{"formula": "Be(0001) on WO3(−101) (monoclinic tungsten trioxide structure)", "xc": "r²SCAN+rVV10 with HSE06 band edges", "electron barrier height [eV]": -0.07}
{"formula": "6H-BaRuO3", "sg": "#194", "lab value": "BaRuO3 (3C cubic perovskite, Pm-3m): saturation moment per atom 0.16 μB", "xc": "r2SCAN", "magnetization M [μ_B/atom]": 0.40}
{"formula": "Ti4MnGa3", "sg": "#123", "case": "(210) surface plane", "xc": "r2SCAN", "surface energy [J/m2]": 1.87}
{"formula": "BaN3Cl", "sg": "#11", "case": "neutral N_{Cl}, vs. pure elements, 30 atoms/cell", "xc": "HSE06", "E_form [eV]": 6.61}
{"formula": "film of Na(110) on Al-terminated 312 MAX-structured Ti3AlC2(0001)", "xc": "r²SCAN+rVV10", "reversible work per unit area to separate the interface into two free surfaces [J/m2]": 0.90, "work of adhesion (capped at twice the metal surface energy) [J/m2]": 0.53, "θc [degrees]": 0, "interfacial distance [Å]": 2.71}
{"formula": "GeS2", "sg": "P42/nmc", "xc": "r²SCAN+rVV10 shifted to the HSE06 gap", "calculated absorption onset relative to the band gap [eV]": 0.33, "direct absorption edge (α = 10 μm⁻¹) [eV]": 4.32, "direct absorption coefficient at 589 nm [per μm]": 0.00, "ideal PCE at 0.5 μm absorber thickness (direct transitions only) [%]": 9.6}
{"formula": "tetragonal SrMoO4", "case": "Co_{Mo}, 25% Co-doped", "xc": "AM05", "M_tot per cell [μB]": 1, "largest local magnetic moment (spin contribution) [μB]": 0.504}
{"formula": "RhGaSn3", "sg": "#12", "xc": "r2SCAN", "Re(ε) at 633 nm": -1.2, "ε″(633 nm)": 34}
{"formula": "Ba2GeSe2S2", "sg": "#11", "case": "600 K", "xc": "r²SCAN+rVV10", "lattice thermal conductivity along the a axis within a single 100 nm grain [W m⁻¹ K⁻¹]": 0.52, "κL ∥ b (within one 100 nm grain) [W m⁻¹ K⁻¹]": 0.65, "lattice thermal conductivity along the c axis within a single 100 nm grain [W m⁻¹ K⁻¹]": 0.61}
{"formula": "Cs2NaAl3F12", "sg": "#166", "case": "mobile holes (h⁺)", "xc": "r²SCAN+SOC", "remark": "The holes are so heavy that they may hop rather than move in bands, which the calculation assumes", "S (900 K, doping 1e+18 cm⁻³) [uV/K]": 916, "S (900 K, doping 1e+19 cm⁻³) [uV/K]": 718, "S (900 K, doping 1e+20 cm⁻³) [uV/K]": 520, "S (900 K, doping 1e+21 cm⁻³) [uV/K]": 322}
{"formula": "CaMn2ZrO6", "sg": "#146", "xc": "HSE06", "max abs(m) in Mn atomic spheres [μB]": 4.07}
{"formula": "BaB5O7F3", "sg": "#36", "xc": "r2SCAN", "Pugh ratio (K/G)": 1.25, "longitudinal speed of sound [km s⁻¹]": 4.58, "shear sound velocity [km s⁻¹]": 2.85, "vm [km s⁻¹]": 3.14, "characteristic Debye temperature Θ [K]": 409, "minimum phonon thermal conductivity [W m⁻¹ K⁻¹]": 1.1}
{"formula": "V3Sb(PO4)6", "sg": "#1", "xc": "r2SCAN", "magnetization M [μ_B/atom]": 0.06}
{"formula": "Ta4Nb2C5", "sg": "#12", "xc": "r2SCAN", "Ta 5d contribution to N(EF) in states per eV per Ta atom": 0.45, "Nb 4d contribution to N(EF) in states per eV per Nb atom": 0.53, "C 2p contribution to N(EF) in states per eV per C atom": 0.12}
{"formula": "SnO", "sg": "#64", "lab value": "SnO (P4/nmm): band gap 0.7 eV", "xc": "HSE06", "calculated Eg [eV]": 2.11}
{"formula": "Mg2ZnO3", "sg": "#164", "xc": "r2SCAN", "average on-site force constant of Mg [N/m]": 185, "average on-site force constant of Zn [N/m]": 144, "average on-site force constant of O [N/m]": 181}
{"formula": "NpGa4", "sg": "#74", "xc": "r2SCAN", "density of states at the Fermi level with spin-orbit coupling [per eV per atom]": 0.29}
{"formula": "MgMnO3", "sg": "Pnma", "lab value": "MgMnO3 (R-3): ordered moment 2.527 μB (for Mn, 3 K, powder neutron diffraction)", "xc": "HSE06", "max abs(m) in Mn atomic spheres [μB]": 2.58}
{"formula": "Y2MoO6", "sg": "#15", "xc": "r2SCAN", "stiffness matrix element C11 [GPa]": 204, "stiffness matrix element C12 [GPa]": 72.7, "stiffness matrix element C13 [GPa]": 90.9, "stiffness matrix element C22 [GPa]": 213, "stiffness matrix element C23 [GPa]": 78.5, "stiffness matrix element C33 [GPa]": 246}
{"formula": "Rb3SbSe3", "sg": "#198", "xc": "r2SCAN", "bulk modulus K [GPa]": 13}
{"formula": "cinnabar (HgS)", "case": "n-type conduction", "xc": "r²SCAN+SOC", "S (900 K, doping 1e+18 cm⁻³) [uV/K]": -578, "S (900 K, doping 1e+19 cm⁻³) [uV/K]": -381, "S (900 K, doping 1e+20 cm⁻³) [uV/K]": -200, "S (900 K, doping 1e+21 cm⁻³) [uV/K]": -92}
{"formula": "Rb2TcI4Br2", "sg": "#12", "xc": "HSE06", "calculated direct band gap [eV]": 1.96}
{"formula": "Ba3HfTi2O9", "sg": "P-3m1", "case": "(10-10) surface, slab: large", "xc": "the study of adsorption in HSE06+D4 (starting from r²SCAN's structures)", "CO adsorption energy (HSE06+D4) [eV]": -0.31}
{"formula": "SrCu2P2", "sg": "#139", "xc": "r2SCAN", "Sr 4d contribution to N(EF) in states per eV per Sr atom": 0.21, "Cu 3d contribution to N(EF) in states per eV per Cu atom": 0.070, "P 3p contribution to N(EF) in states per eV per P atom": 0.22}
{"formula": "film of cubic RbF(100) on orthorhombic CaZrO3(001), fit 2", "xc": "r²SCAN+rVV10", "work per unit area to separate the interface into two free surfaces [J/m2]": 0.535, "shortest nearest-neighbor distance across the interface [Å]": 2.22, "dipole-induced potential shift at the interface [eV]": -2.83}
{"formula": "tetragonal SrTiO3", "sg": "I4/mcm", "case": "F on O's site, site 8h at 0.23 0.73 0, in the growth that favours it most", "xc": "r²SCAN with HSE06 band edges", "remark": "further charges may be stable; By its imaginary polar vibration the perfect crystal would distort at 0 K, and these numbers are for the undistorted form", "midgap formation energy [eV]": -1.55}
{"formula": "β-Si3N4", "sg": "P63/m", "case": "Hf on Si's site", "xc": "HSE06", "remark": "some electrons of Hf_Si(-2) may be the host's own", "(-/2-) thermodynamic transition level above the valence band edge [eV]": 5.06, "(-/2-) thermodynamic transition level below the conduction band edge [eV]": 0.72}
{"formula": "Li2Cu3(SeO3)2(SeO4)2", "sg": "#15", "xc": "r2SCAN", "specific heat capacity at constant volume cV (T = 298 K) [J/(g K)]": 0.571}
{"formula": "chalcostibite CuSbS2", "sg": "#62", "xc": "r²SCAN+rVV10", "cohesive energy per atom [eV/atom]": 3.60}
{"formula": "film of V(110) on TiO2(100) (rutile type)", "xc": "r²SCAN+rVV10", "remark": "this method failed a lab check: a work of adhesion's change between two substrates", "reversible work per unit area to separate the interface into two free surfaces [J/m2]": 2.93, "work of adhesion (capped at twice the metal surface energy) [J/m2]": 2.93, "θc [degrees]": 89.9}
{"formula": "Sb2S6O21", "sg": "#2", "case": "Mg_{Sb}, 2i site at (0.24, 0.08, 0.74), under the growth conditions most favorable for the defect", "xc": "r²SCAN+rVV10 with HSE06 band edges", "remark": "further charges may be stable", "formation energy at the VBM for charge state 0 [eV]": 1.28, "formation energy at the VBM for charge state -1 [eV]": 3.26}
{"formula": "KLiSbBr6", "sg": "#149", "xc": "r²SCAN+rVV10", "effective mass of electrons [m_e]": 2.90}